silver tantalate (R-3c, #167) was studied in r2SCAN, where its crystallographic density D_x equals 9.23 g cm⁻³ and its cohesive energy equals 6.10 eV per atom. When AgTaO3 (perovskite type) is measured, the density is 9.244 g/cm³ (X-ray cell volume). Within r2SCAN, Ga2InBO6 (Pnma, #62) is found to have a heat of formation of -2.13 eV per atom. Within PBE, NaGd3F10 (R3m) is found to have a crystallographic density D_x of 6.00 g cm⁻³, a ΔE vs. competing phases of 45 meV/atom and a cohesive energy of 5.52 eV per atom. Ga3P2Sb (P3m1, #156) (same cell size and shape as Ga3P2As) was studied in PBEsol, where its calculated band gap equals 0.00 eV. In experiments on Ga3P2Sb (alloy, F-43m), the band gap is 1.7 eV (film, spectroscopic ellipsometry). Within r2SCAN, Si2GeN4 (P1, #1) is found to have an ε(0) of 8.1. Within r2SCAN, AlAs with 40% AlSb, doped with 10^18 cm⁻³ Zn, grown at 520 °C with anion share 0.5 and 10^−3 bar of hydrogen, annealed at 350 °C is found to have a log10 of the hole concentration in cm⁻³ of 17.79, an acceptor ionisation energy of 0.0637 eV and a dopant supersaturation of -0.406 eV. HgAgNaO2 (Cc, #9) was studied in r2SCAN with spin-orbit coupling, where its E_g (r2SCAN+SOC) equals 0.64 eV. Ta3CrV2C6 (C2/m, #12) was studied in PBEsol, where its net spin moment equals 0.11 Bohr magnetons per atom. Within r2SCAN, NiCo3MgSc (R3m, #160) is found to have a largest atomic magnetic moment of 1.65 Bohr magnetons, a μ_0M_s of 0.59 T, an absolute value of the spin polarization at E_F of 60 % and an E(lowest non-FM order) − E(FM) of 18.7 meV per magnetic atom. SnO (Fm-3) was studied in r2SCAN, where its calculated Kane parameter E_p for the transition across the lowest direct bandgap equals 0.09 eV. the aluminum nitride (001) surface (Fm-3m, #225) (thickness t = 10.1 Å) was studied in LDA, where its surface electron affinity (EA) equals 1.62 eV. Measurements on AlN (phase not stated) find a surface electron affinity of 1.9 eV (clean surface, approximate). Within r2SCAN, AlWSi (P3_212, #153) is found to have a crystallographic density D_x of 9.34 g cm⁻³, a ΔE vs. competing phases of -1 meV/atom, a cohesive energy of 5.66 eV per atom and a DOS at E_F of 0.49 per eV per atom. Au3NiCs4O (Cm, #8) was studied in PBE, where its net spin moment equals 0.00 Bohr magnetons per atom. Within PBE, BeHfB (P-6m2, #187) is found to have a crystallographic density D_x of 9.70 g cm⁻³, a ΔE vs. competing phases of -13 meV/atom, a cohesive energy of 6.07 eV per atom and a DOS at E_F of 0.33 per eV per atom. Within PBEsol+DMFT at 600 K with a fixed double counting, Ti4O5 (I4/m, #87) (double counting: fixed, kelvin: 600) is found to have a DMFT magnetic-ion character of the band-edge states (lesser of the two edge values, 0 if there is no gap or a broad band defines it) of 0.0 %. Within r2SCAN, rhombohedral YOF (R-3m) is found to have a crystallographic density D_x of 5.23 g cm⁻³, a ΔE vs. competing phases of -27 meV/atom and a cohesive energy of 6.81 eV per atom. As measured, it has a density of 5.23 g/cm³ (rhombohedral, powder, X-ray density, X-ray diffraction).